alpha-B, -3% biaxial strain parallel to (0001) by PET-OMat-S (machine-learned potential) → κ_l,avg (300 K) 146.9 W/(m·K), lattice contribution to the thermal conductivity normal to the c axis at 300 K 130.9 W/(m·K), lattice thermal conductivity parallel to c (300 K) 178.8 W/(m·K), directionally averaged lattice thermal conductivity at 300 K without isotope scattering 174.7 W/(m·K); vs experiment: unstrained B (phase not stated): thermal conductivity 27.7 W/(m K) (300 K); unstrained B (β-B, R-3m): thermal conductivity 27 W/(m K); unstrained B (β-rhombohedral, R-3m): thermal conductivity 27.4 W/(m K) (298 K)
ZnP2O6 (space group P1) by DFT-r2SCAN → cell volume per atom 15.7 Å³ per atom; vs experiment: ZnP2O6 (C2/c): volume 11.31 Å³/atom (diffraction)